crystal, space group, theory, remark, E_form [eV/atom], experiment
hexagonal CaPt₃Cu₂, P6/mmm, HSE06, -, -0.57, -
rhombohedral Cd₄HgS₄Se, R3m, optB86b-vdW, doubtful: it includes the strain energy of another functional's geometry, -0.57, -
tetragonal CsMg₄P₃, P4/mmm, rSCAN, -, -0.81, -
monoclinic Ra₂SrNpO₆, P2₁/c, r²SCAN+U, -, -3.19, -
M'-yttrium tantalate, P2/c, PBE+D3, -, -3.32, "formation enthalpy -2067 kJ/mol (M' monoclinic, powder, 298 K, oxide melt solution calorimetry with literature oxide enthalpies)"
FeRh6Pd, P4/mmm, r²SCAN, -, -0.01, -
Nb3WTi2C6, P-3m1, PET-OMAD-S (machine-learned potential), -, -0.63, -
tetragonal YZrSb, P4/nmm, r²SCAN, -, -0.97, -
rhombohedral PdAuSe₂, R3̄m, r²SCAN, -, -0.17, -
orthorhombic MgSiPBi, I2₁2₁2₁, HSE06, -, -0.13, -
monoclinic La₄Zn₄InSn₃, Pm, N12, doubtful: it includes the strain energy of another functional's geometry, -0.60, -
rhombohedral La₂(CN₂)₃, R3̄c, r²SCAN, -, -0.88, La2(CN2)3 (phase not stated): formation enthalpy -0.903 eV/atom (298 K)
FeCoPCl, Pmm2, r²SCAN+rVV10, -, 0.02, -
orthorhombic HfTa₄Ti₃Si₄, Amm2, r²SCAN, -, -0.69, -
TaMoNiAl, F-43m, r²SCAN, -, -0.18, -
B2 IrAl, -, r²SCANh, -, -1.15, "formation enthalpy -185.5 kJ/mol (powder, direct synthesis calorimetry)"